Calculated properties

[HSE06] NaInGa4Se8 (space group P-42m), at the lattice parameters of CuInGa4Se8: theoretical energy band gap = 1.69 eV
[r²SCAN] Cs2Pd(SeO3)2 (space group C2/m): Cs 5p electron count per atom (filled states) = 6.0, cesium 5p band centre (filled states only, valence band top at zero) = -7.46 eV, Pd 4d electron count per atom (filled states) = 8.6, palladium 4d band centre (filled states only, valence band top at zero) = -1.30 eV, Se 4p electron count per atom (filled states) = 2.2, selenium 4p band centre (filled states only, valence band top at zero) = -5.29 eV
[r²SCAN+rVV10] BiGa2AlSe6 (space group C2/c): mean Bi on-site force constant = 102 N/m, mean Ga on-site force constant = 154 N/m, mean Al on-site force constant = 167 N/m, mean Se on-site force constant = 116 N/m
[r²SCAN] ScRh2Sn2 (space group Pmmn): ε2^inter(3 eV) = 13, ε2^inter(5 eV) = 11
[SevenNet-0 (machine-learned potential)] SrO2 (space group Pa-3): frequency of the lowest Γ-point optical mode (negative values denote imaginary frequencies) = 68.36 cm^-1
[r²SCAN + spin-orbit coupling] TaS5 (space group P2_1/m), electron carriers (remark: The undoped crystal's own electrons and holes change the coefficient by 10 μV/K or more up to 10²¹ per cm³ at 300 K, up to 10²¹ at 600 K and up to 10²¹ at 900 K, and the second set's often at heavier doping and lower temperature too. Those values hang on the overlap, and on giving electrons and holes the same relaxation time. r2SCAN can close a real gap. HSE06 gives these bands no gap): max. power factor/τ (T = 300 K) = 0.51 ×10¹⁰ W/(m K² s), max. power factor/τ (T = 600 K) = 1.8 ×10¹⁰ W/(m K² s), max. power factor/τ (T = 900 K) = 3.3 ×10¹⁰ W/(m K² s)
[Boltzmann equation in r²SCAN, with Ga's mass set to 27] GaAlP2 (space group P-4m2), temperature: 300, grain: 20, mass of: Ga, mass: 27.0: mean LTC at room temperature and 20 nm grain size from BTE calculations with the r2SCAN meta-GGA after changing one element's atomic mass = 13.37 W/m-K
[r²SCAN+rVV10] C6H8Cu2I2N2 (space group P-1): 44 component of the elastic stiffness tensor in Voigt notation = 11.5 GPa, 55 component of the elastic stiffness tensor in Voigt notation = 8.8 GPa, 66 component of the elastic stiffness tensor in Voigt notation = 5.4 GPa, 14 component of the elastic stiffness tensor in Voigt notation = 2.7 GPa, 15 component of the elastic stiffness tensor in Voigt notation = 0.1 GPa, 16 component of the elastic stiffness tensor in Voigt notation = 2.0 GPa
[r²SCAN+rVV10 shifted to the HSE06 gap] Tl3CrS3 (space group P2_1/m): theoretical energy difference ΔE (absorption onset minus band gap) = 0.88 eV, photon energy hν at the 10 per micron onset of direct absorption = 2.11 eV, absorption coefficient at 589 nm from direct transitions = 9.8 per μm, theoretical maximum power conversion efficiency of a 0.5 μm thick solar cell from direct absorption = 11.0 %
[r²SCAN+rVV10] Cs2PtO2 (space group I4/mmm): effective mass of electrons in the (001) plane = 46 mₑ, electron mass parallel to the c-axis = 41 mₑ
[HSE06] amorphous ZrO2, interstitial C, mean over sites (remark: this method failed its lab check; a learned potential made the glass): effective Hubbard correlation energy U of the defect in the +3 charge state = -1.30 eV, effective Hubbard correlation energy U of the defect in the +2 charge state = 1.46 eV, effective Hubbard correlation energy U of the defect in the +1 charge state = -0.35 eV, effective Hubbard correlation energy U of the defect in the 0 charge state = 0.31 eV, effective Hubbard correlation energy U of the defect in the -1 charge state = -0.26 eV, effective Hubbard correlation energy U of the defect in the -2 charge state = 1.22 eV
[r²SCAN] SrCuZn (space group C2/m): width of the hyperbolic frequency range = 0.00 eV, mean imaginary part of the interband dielectric function from 800 to 2500 nm = 40
[HSE06] Bi2O2Se (bismuth oxyselenide) (space group C2/c), (001) slab, d_slab = 8.6 Å: surface ionisation energy = 6.30 eV; vs measured: Bi2O2Se (I4/mmm): surface ionisation energy 5.1 eV (n-type, valence band level)
[r²SCAN] Ca2P2O7·2H2O (space group P-1), at a temperature of 300 K: κph = 2.2 W/m-K, lattice thermal conductivity without isotope scattering = 2.2 W/m-K, polycrystalline lattice thermal conductivity (100 nm grain size) = 1.9 W/m-K, lattice contribution to the thermal diffusivity = 0.99 mm²/s, isochoric heat capacity Cv = 2.20 MJ/(m³ K)
[HSE06] InGeSb (space group Cm): density of electronic states g(E) within roughly 0.2 eV on either side of the Fermi level = 0.332 states/eV per atom
[r²SCAN] Sr4PbPt4O11 (space group P-1): average Bader volume of Sr = 16.1 Å³, average Bader volume of Pb = 25.8 Å³, average Bader volume of Pt = 15.1 Å³, average Bader volume of O = 12.4 Å³
[HSE06 + spin-orbit coupling] TaO2 (tantalum dioxide) (space group Pbca), electron carriers: max. power factor/τ (T = 300 K) = 3.5 ×10¹⁰ W/(m K² s), max. power factor/τ (T = 600 K) = 9.8 ×10¹⁰ W/(m K² s), max. power factor/τ (T = 900 K) = 18 ×10¹⁰ W/(m K² s)
[r²SCAN] Ni7Ir2Cu2 (space group P-1): magnetic moment = 0.59 μB/atom
[r²SCAN] La2Rh5Zn2In (space group P4/mbm): ε2^inter(3 eV) = 14, ε2^inter(5 eV) = 9.1
[r²SCAN+rVV10 shifted to the HSE06 gap] Ag2HgGeTe3S (space group Cm): theoretical energy difference ΔE (absorption onset minus band gap) = 0.05 eV, photon energy hν at the 10 per micron onset of direct absorption = 1.67 eV, absorption coefficient at 589 nm from direct transitions = 20 per μm, theoretical maximum power conversion efficiency of a 0.5 μm thick solar cell from direct absorption = 23.8 %
[GGA-PBEsol] NaCl2 (space group I4/mmm): volume per atom = 26.3 Å^3/atom
[r²SCAN+U] Ba2YCu2CoO7 (space group Pmmm): Ba 5p electron count per atom (filled states) = 5.9, barium 5p band centre (filled states only, valence band top at zero) = -11.06 eV, Y 4d electron count per atom (filled states) = 1.2, yttrium 4d band centre (filled states only, valence band top at zero) = -3.28 eV, Cu 3d electron count per atom (filled states) = 9.2, copper 3d band centre (filled states only, valence band top at zero) = -3.79 eV
[r²SCAN+rVV10] Ga3AlP4 (space group P-43m): density = 3.70 g/cm³, decomposition energy ΔEd (compound minus competing phases) = 3 meV atom⁻¹, E_coh per atom = 3.94 eV atom⁻¹
[r²SCAN+rVV10] C3H7CdCl2NO2 (space group Pna2_1): energy spacing of the two uppermost valence bands = 0.00 eV
[HSE06] beta-gallium(III) oxide (space group C2/m), pair made of H in an interstitial position and an O self-interstitial: net spin magnetic moment ms at defect charge +2 = 1 Bohr magnetons, net spin magnetic moment ms at defect charge +1 = 0 Bohr magnetons, net spin magnetic moment ms at defect charge -1 = 0 Bohr magnetons
[HSE06] Rb2CuTaSe4 (space group Fddd), Ti replacing Ta (remark: further charges may be stable): trap level Et − Ev (1−/0) = 0.65 eV, trap depth Ec − Et (1−/0) = 2.26 eV
[r²SCAN] Mn3Pd5 (space group Cmmm), (010) surface: surface energy γ = 1.68 J/m²
[r²SCAN] Ce2WN4 (space group I4/mmm): average Bader volume of Ce = 17.4 Å³, average Bader volume of W = 9.3 Å³, average Bader volume of N = 12.9 Å³
[r²SCAN+D3(BJ)-ATM] shcherbinaite (vanadium(V) oxide), applied [010]–[100] shear of +0.75%: theoretical Eg (direct) = 2.417 eV; vs measured: unstrained V2O5 (Pmmn): smallest direct gap 2.3 eV (powder, diffuse reflectance)
[HISS+SOC] BaCaHgBi2 (space group Cmc21), (010) surface, 9.3 Å film: theoretical Eg (direct) = 0.188 eV
[r²SCAN with HSE06 band edges] NdEr3S6 (space group P2_1/m), Mg replacing Er, Wyckoff site 2e at 0.16, 0.25, 0.59, growth conditions giving the lowest defect formation energy (remark: further charges may be stable): ΔEf(q = +1) with the Fermi energy at the VBM = 0.99 eV, ΔEf(q = -1) with the Fermi energy at the VBM = 1.28 eV
[r²SCAN+rVV10] AgBi15O8F32(100) surface (space group P1): surface energy γ = 0.47 J/m²